Calculated properties

At the r2SCAN+rVV10 with HSE06 band edges level, F on S's site in NaInSnS4 (I-4) (in the growth that favours it most) (remark: further charges may be stable) shows a formation energy with Fermi level in mid gap of 0.73 eV.
According to HSE06+BSE, Y2SnMoO8 (I-4) has a binding energy of the lowest direct exciton of 1.054 eV, an energy of the lowest bright exciton of 3.653 eV and a refractive index at 589 nm with excitons of 2.143.
According to DFT-HSE06, CuInSiS4 (I-4, tetragonal) has a calculated band gap of 2.7 eV.
According to DFT-HSE06, Mn2SnCl6 (P-31m, trigonal) has a sizes of the largest moments within atomic spheres (Mn) of 4.49 μB.
According to DFT-r2SCAN, Ac2P3N7 (C2/c, monoclinic) has a mean Bader basin volume (Ac) of 21.7 Å³, a mean Bader basin volume (P) of 3.6 Å³ and a mean Bader basin volume (N) of 14.6 Å³.
At the DFT-r2SCAN level, ordered Ba0.5Sr0.5Ag2 (Immm, orthorhombic) shows a density of 6.436 g/cm³, a mean distance to the nearest neighbour of 3.001 Å, a lattice constant a of 4.796 Å, a lattice constant b of 8.327 Å, a lattice constant c of 8.481 Å and a mean distance from the Ag site to its 3 nearest neighbours of 2.774 Å.
According to r2SCAN with HSE06 band edges, F on O's site in Y2O2Te (I4/mmm) (in the growth that favours it most) (remark: further charges may be stable) has a formation energy with Fermi level at valence band top (charge +1) of -1.66 eV.
At the evGW0@PBEsol level, ordered Cd0.375Hg0.625O (P1, triclinic) (under an applied pressure of 4 GPa) shows a calculated band gap of 1.4 eV.
At the DFT-r2SCAN level, Nb2Fe3Ni (P63/mmc) shows a reflectance (450 nm) of 63 %, a reflectance (550 nm) of 63 %, a reflectance (633 nm) of 64 % and a reflectance (650 nm) of 65 %.
At the r2SCAN+U level, Fe2O(PO4) (C2/c, monoclinic) shows a bulk over shear modulus of 2.39, a longitudinal sound speed of 7.93 km/s, a transverse sound speed of 4.11 km/s, a mean sound speed of 4.60 km/s, a Debye temperature of 611 K and a minimum lattice thermal conductivity of 1.8 W/(m K).
According to DFT-HSE06, GeSiS4 (I-4) has a calculated band gap of 3.5 eV.
At the DFT-HSE06 level, Ag2ScSn (P4/mmm) shows a density of states within about 0.2 eV of the Fermi level of 0.405 states/eV per atom and a mean Fermi velocity of 6.569 10⁵ m/s.
According to DFT-r2SCAN, a substitutional Pt impurity at the Co site in Heusler Co2MnGa (Fm-3m, cubic) (1/16 substitution) has a substitution energy of -1.1 eV.
At the DFT-HSE06 level, CsBO2 (R-3c) shows a calculated least direct gap of 5.51 eV and a calculated band gap with spin-orbit coupling of 5.50 eV.
According to r2SCAN+rVV10, Pd3PtIn2Te6 (P-3m1, trigonal) has a states at the Fermi level of 0.32 per eV per atom.
According to rVV10, C6H6N2OS2 (P21) (at 0.5 GPa) has a lowest optical phonon at the zone centre (negative if imaginary) of 56.64 cm⁻¹.
According to DFT-r2SCAN, Sc3Ga2Ge3 (I4cm, tetragonal) has a states at the Fermi level of 0.45 per eV per atom.
At the a hybrid's calculation of manganese's light (HSE06 ΔSCF on r2SCAN+U's structure, scaled to measurement) level, Mg3ZnS4 (P-43m) shows an energy of Mn²⁺'s emission of 2.172 eV.
At the DFT-r2SCAN level, the neutral C interstitial in VCr3 (Cmcm, orthorhombic) (in the vanadium-rich limit, using a cell of 32 atoms) shows a defect formation energy of 0.7 eV.
At the r2SCAN with HSE06 band edges level, a substitutional O impurity at the N site in Ga2AlN3 (Imm2, orthorhombic) (Wyck. 4d, x/a = 0, y/b = 0.16, z/c = 0.76) shows a transition level above valence band (+1/0) of 3.73 eV and a transition level below conduction band (+1/0) of 0.04 eV.
According to r2SCAN with HSE06 band edges, a HfMo/a-HfO2 gate stack (remark: a learned potential made the glass; doubtful) has a hole barrier of 4.37 eV.
According to DFT-r2SCAN, SrTcO4F (C2/m, monoclinic) has an electron density of states mass of 3.3 m_e, an effective density of conduction states at 300 K of 1.5e+20 per cm³, a distance to the next conduction band of 0.04 eV, a hole density of states mass of 26 m_e, an effective density of valence states at 300 K of 3.4e+21 per cm³ and a distance to the next valence band of 0.04 eV.
At the r2SCAN+U level, CsRbNpCl6 (P-31c, trigonal) shows an energy above hull of 41 meV/atom and a density of 3.28 g/cm³.
At the r2SCAN+U level, Tutton salt Rb2Mn(SeO4)2·6H2O shows a field gradient Vzz (Rb) of 1.83 ×10²¹ V/m², a field gradient's asymmetry (Rb) of 0.62, a quadrupole coupling size (Rb) of 5.91 MHz, a highest NQR line (Rb) of 3.14 MHz, a field gradient Vzz (Mn) of -2.89 ×10²¹ V/m² and a field gradient's asymmetry (Mn) of 0.39.